{"formula": "ThIrSi", "sg": "P63/mmc", "xc": "DFT (PBEsol)", "cell volume per atom [Å^3/atom]": 20.2}
{"formula": "YCuZnP2", "sg": "P2/m", "xc": "r2SCAN meta-GGA", "cell volume per atom [Å^3/atom]": 17.6}
{"formula": "AuCu3-type YPt3", "xc": "DFT (PBEsol)", "cell volume per atom [Å^3/atom]": 16.8, "measured": "volume 16.84 Å³/atom (diffraction)"}
{"formula": "CuTl2", "sg": "Fm-3m", "case": "no spin", "xc": "r2SCAN meta-GGA", "cell volume per atom [Å^3/atom]": 23.4}
{"formula": "rock-salt CaS", "sg": "Fm-3m", "case": "at 1 GPa", "xc": "PET-OMAD-S (machine-learned potential)", "cell volume per atom [Å^3/atom]": 22.0, "measured": "CaS (Fm-3m) at ambient pressure: volume 23.03 Å³/atom (diffraction)"}
{"formula": "VGeSi", "sg": "P4/nmm", "xc": "DFT (PBEsol)", "cell volume per atom [Å^3/atom]": 13.4}
{"formula": "Rb2HfF6", "sg": "P-3m1", "xc": "PET-MAD-S 1.6 (machine-learned potential)", "cell volume per atom [Å^3/atom]": 17.0, "measured": "volume 17.43 Å³/atom (diffraction)"}
{"formula": "NaCl-type GaTe", "xc": "DFT (PBEsol)", "cell volume per atom [Å^3/atom]": 24.4, "measured": "GaTe (C2/m): volume 29.94 Å³/atom (diffraction)"}